Calculations on Ga2 Pd2 Sr1 in I4/mmm, No. 139 (wavelength: 633, thickness: 10) with PBEsol yield a C* (CIE L*C*h) of 19, a solar absorptance of a flat surface of 30 %, a T_vis (10 nm film) of 49 % and a hyperbolic bandwidth of 0.00 eV. With r2SCAN+U, we obtain for Co5 Na2 O10 in P-1, No. 2 (element: Na) an average sodium binding energy E_b of 4.41 eV per atom, an average voltage for full Na extraction of 4.41 V, a ΔV/V_0 on Na insertion (V_0 = volume of the Na-free host) of 20.8 % and an energy above competing phases after complete Na removal of 187 meV atom⁻¹. With a learned potential, which relaxed it where DFT didn't, we obtain for Ba1 C2 N2 Ru1 in Cmcm, No. 63 an average atomic volume at the MLIP-relaxed geometry of 17.91 A^3/atom, a MLFF formation energy at the MLFF-optimized geometry of -0.092 eV per atom and a MLIP hull distance at the MLIP-optimized geometry of 487 meV atom⁻¹. Calculations on Ga2TeSe in P63mc with LDA yield an electron effective mass of 0.11 m0. Calculations on Ag2 Al1 B1 S4 in Pc, No. 7 with HSE06 yield a calculated direct band gap of 3.49 eV. Calculations on Br6 K4 V1 in Im-3m, No. 229 with a test of r2SCAN+U+rVV10's magnetic order (no splitting calculated) yield a mean AM spin splitting at the HSE06 level of 0.000 eV. With HSE06, we obtain for Be1 Cu2 Ge1 Te4 in I-4, No. 82 a calculated E_g of 0.7 eV. Calculations on As1 Bi1 O4 in I41/amd, No. 141 with HSE06 yield a calculated direct band gap of 4.92 eV and a calculated SOC-corrected band gap of 4.02 eV. Calculations on Cr2 F6 Na1 in Pmn21, No. 31 with r2SCAN yield a mass per unit volume of 3.51 g/cm3, an energy relative to competing phases of 39 meV atom⁻¹, a cohesive energy per atom of 4.44 eV per atom and an electronic density of states at the Fermi level N(E_F) of 0.25 per eV per atom. Calculations on B1 Na1 Se2 in I-4, No. 82 with r2SCAN+rVV10 yield a mass per unit volume of 3.82 g/cm3 and a cohesive energy per atom of 3.79 eV per atom. Calculations on Al1 Li1 Lu4 Se8 in F-43m, No. 216 (biaxially strained by +1.2% in the (110) plane) with PBEsol yield a hole effective mass (harmonic mean over directions) of 0.383 m0, a strain energy of 1.984 meV atom⁻¹ and a mean biaxial stress (tension positive) of 1.066 GPa. Experiment gives Si3N4 (Fd-3m) a band gap of 4.85 eV (powder, soft X-ray emission and absorption). Calculations on willemite-II Si3N4 in I-43d, No. 220 with HSE06 yield a calculated direct band gap of 5.71 eV.